r2SCAN gives La2NiIr4Ga3 (P-4m2) a mean Bader basin volume (La) of 20.3 Å³, a mean Bader basin volume (Ni) of 13.4 Å³, a mean Bader basin volume (Ir) of 22.9 Å³ and a mean Bader basin volume (Ga) of 13.1 Å³.
r2SCAN+D3(BJ)-ATM gives neutral V_La in La2SeF2Cl2 (No. 166) (28 atoms per supercell) (remark: doubtful: the cell, or its vacuum, may be too small for this result) a net spin moment of the cell of 1 μB and a largest spin moment on one atom of 0.676 μB.
r2SCAN gives YHfCu2Ga2 (P-6m2) an energy of formation of -0.52 eV per atom.
r2SCAN predicts that Ga4RhNi2Ca (No. 166) has a field gradient Vzz (Ca) of 0.42 ×10²¹ V/m², a field gradient's asymmetry (Ca) of 0.00, a quadrupole coupling size (Ca) of 0.413 MHz, a highest NQR line (Ca) of 0.089 MHz, a field gradient Vzz (Ni) of -0.74 ×10²¹ V/m² and a field gradient's asymmetry (Ni) of 0.00.
r2SCAN+rVV10 predicts that a film of CsPbCl3(100) (Pm-3m) on Al2O3(0001) (R-3c) has a work of separation of 1.03 J/m², a shortest distance across of 2.25 Å and an interface dipole of 0.117 eV.
r2SCAN+rVV10 predicts that BeRb2Cs2As2 (No. 166) has a field gradient Vzz (Cs) of -0.89 ×10²¹ V/m², a field gradient's asymmetry (Cs) of 0.00, a quadrupole coupling size (Cs) of 0.074 MHz, a highest NQR line (Cs) of 0.016 MHz, a field gradient Vzz (Rb) of 5.72 ×10²¹ V/m² and a field gradient's asymmetry (Rb) of 0.00.
Experimentally, NdCoO3 (Pnma) has a density of 7.738 g/cm³ (perovskite, from unit-cell volume) and a bulk modulus of 165 GPa (295 K, lattice parameters under high pressure). r2SCAN+U predicts that orthorhombic perovskite neodymium cobalt oxide has a shear modulus of 105 GPa, a Young's modulus of 269 GPa, a Poisson ratio of 0.28, a density of 7.74 g/cm³, a hydrostatic bulk modulus of 198 GPa and a universal anisotropy index of 0.27.
r2SCAN gives Mg3CaCs4F12 (No. 166) a rms displacement at 298 K (Cs, c) of 0.125 Å, a rms displacement at 298 K (Cs, perpendicular to c) of 0.112 Å, a rms displacement at 298 K (Ca, c) of 0.086 Å, a rms displacement at 298 K (Ca, perpendicular to c) of 0.085 Å, a rms displacement at 298 K (Mg, c) of 0.083 Å and a rms displacement at 298 K (Mg, perpendicular to c) of 0.094 Å.